## praseodymium oxide bromide (PrOBr) [P4/nmm, tetragonal], Mg at the Pr position (Mg_Pr)
r²SCAN+rVV10 with HSE06 band edges results
E_ZPL (electron capture, initial charge 0): 4.81 eV
relaxation energy E_rel (electron capture, initial charge 0): 1.23 eV
avg. phonon energy (e⁻ capture at q = 0): 34 meV
S (Huang–Rhys, lower bound) for e⁻ capture at q = 0: 35.9
classical activation energy for non-radiative electron capture by a centre of charge 0: 2.62 eV
peak photon energy emitted if electron capture by the 0 charge state is radiative: 3.59 eV

## AlCuBa2 [R3m, rhombohedral]
r2SCAN results
remark: doubtful
basal-plane resistivity due to electron-phonon scattering at 300 K: 73.37 uOhm cm
c-axis resistivity due to electron-phonon scattering at 300 K: 290.3 uOhm cm
EPC constant λ: 0.377
electron mean free path (EMFP) at 300 K: 5.007 nm

## NiCu2F6 [C2/m, monoclinic]
r²SCAN+U results
Cu atomic magnetic moment μ(Cu): 0.80 μB
Ni atomic magnetic moment μ(Ni): -1.74 μB

## KCa2(HPO4)(H2PO4)3·2H2O [P1, triclinic]
r²SCAN with spin–orbit coupling results
electronic band gap at the r2SCAN+SOC level: 6.06 eV

## Al2SiO6H2 [Pnma, orthorhombic]
r²SCANh results
theoretical bandgap: 7.40 eV

## Tb2GeNbN5 [Cmc21]
r2SCAN results
V/N: 12.2 Å3/atom

## InCu4Gd [F-43m, cubic]
r2SCAN results
highest spin moment in any atom-centred sphere: 7.07 μB
observed: ordered moment 6.9 μB (for Gd, 2 K, hot-neutron powder diffraction)

## C8H7FO3 [C2, monoclinic]
r²SCAN+rVV10 shifted to the HSE06 gap results
refractive index n (λ → ∞): 1.69
clamped-ion dielectric permittivity ε(∞): 2.85
589 nm refractive index: 1.72
long-wavelength birefringence: 0.290
birefringence at a wavelength of 589 nm: 0.322
Abbe number Vd: 28

## Ga2Pt9Zr [P4/mmm, tetragonal]
r2SCAN results
CIELAB lightness L*: 82
colour parameter a*: -1
CIE b*: -4
CIELAB chroma: 4

## (100) Al4GdCa surface [F-43m, cubic]
r2SCAN results
surface energy γ: 1.21 J m-2

## antiperovskite PbLa3C
r2SCAN results
unscreened plasma energy ħω_pl: 2.9 eV
root-mean-square Fermi velocity: 0.44 ×10⁶ m/s
ω_log: 12 meV
α²F(ω)/ω-weighted RMS phonon energy: 19 meV
λ⟨ω²⟩: 270 meV²
λ-weighted median phonon energy: 9.6 meV

## (100) Mo4GaTe4Se4 surface [F-43m, cubic], Te2Se2 termination above 2 Mo
r2SCAN results
outward displacement of the outermost Se atoms relative to the slab centre: -0.01 Å
outward displacement of the outermost Te atoms relative to the slab centre: 0.10 Å

## Fe8Zr3Mg [R3m, rhombohedral]
r2SCAN results
electronic density of states at the Fermi level N(EF): 0.49 per eV per atom

## Cr4InMnS8 [F-43m, cubic], absolute temperature 600 K
r2SCAN results
percentage ratio of third-order to harmonic forces under classical thermal sampling: 26
4ph percentage of the scattering rate of heat-carrying modes: 7
wave-like tunneling share of κL in percent: 6

## SnPbNa2S4 [Pmn2_1, orthorhombic]
r²SCAN+rVV10 results
mean Bader atomic volume of sodium: 9.8 Å3
mean Bader atomic volume of lead: 29.6 Å3
mean Bader atomic volume of tin: 18.3 Å3
mean Bader atomic volume of sulfur: 36.1 Å3

## V2BaCs2O7 [R-3m, rhombohedral]
r2SCAN results
V/N: 23.7 Å3/atom